Simulation summary

[HSE06] MgMn(OH)2Cl2 (P3m1): sizes of the largest moments within atomic spheres (Mn) = 4.22 μB
[r2SCAN] Pr3OsO7 (Cmcm): volume = 14.3 Å³/atom
[r2SCAN] Sr4Bi3 (I-43d): phonon-limited resistivity at 300 K = 180.0 μΩ cm
[r2SCAN] PdPt5Ag2 (Immm), +1.6% strain along the [001] axis, no transverse cell relaxation: lowest optical phonon at the zone centre (negative if imaginary) = 69.36 cm⁻¹
[MACE-MPA-0 (machine-learned potential)] Au3SnBi3 (R-3): volume = 26.9 Å³/atom
[LDA] Ag6ZrSnSe8 (Amm2) (remark: doubtful: it includes the strain energy of another functional's geometry): energy of mixing from Ag3SnSe4 and Ag3ZrSe4 in the I-42m structure = 3.992 meV/atom
[r2SCAN] YMnSi2 (Cmcm): shear modulus = 79.1 GPa, Young's modulus = 195 GPa, Poisson ratio = 0.23, density = 4.94 g/cm³, hydrostatic bulk modulus = 120 GPa, universal anisotropy index = 0.36
[r2SCAN] CaSc2HfS6 (R3): strongest infrared line = 267 cm-1, strongest infrared line's intensity = 2463 km/mol, total infrared intensity = 8021 km/mol, highest polar longitudinal frequency = 389 cm-1
[r²SCAN+rVV10] AlNbCl8 (Cmcm): field gradient Vzz (Al) = 2.42 ×10²¹ V/m², field gradient's asymmetry (Al) = 0.91, quadrupole coupling size (Al) = 8.58 MHz, highest NQR line (Al) = 2.30 MHz, field gradient Vzz (Nb) = -10.1 ×10²¹ V/m², field gradient's asymmetry (Nb) = 0.44
[r2SCAN] Ni2B (I4/mcm), +2.4% [001] uniaxial strain: volume = 8.6 Å³/atom; vs experiment: unstrained Ni2B (I4/mcm): volume = 8.82 Å³/atom (diffraction)
[HSE06] C4H3Cl2NS (P2_1/c): calculated least direct gap = 4.11 eV, calculated band gap with spin-orbit coupling = 4.11 eV
[r2SCAN] SrHf(BO3)2 (R-3): volume = 12.1 Å³/atom
[r²SCAN+D3(BJ)] Zr3TiSe2Te6 (P2/m): formation energy = -1.11 eV/atom
[r²SCAN+rVV10] SrZnSnSe4 (Ama2): bulk modulus = 37 GPa
[r2SCAN] TaRh2Zn (Fm-3m): nearest neighbours (Rh–Zn) = 2.67 Å, nearest neighbours (Ta–Rh) = 2.67 Å
[PBEsol] InGa2AlP4 (Amm2): lowest optical phonon at the zone centre (negative if imaginary) = 61.19 cm⁻¹, mean lattice thermal conductivity at 300 K = 34.29 W/(m K), mean lattice thermal conductivity at 300 K with a single isotope of each element = 34.92 W/(m K)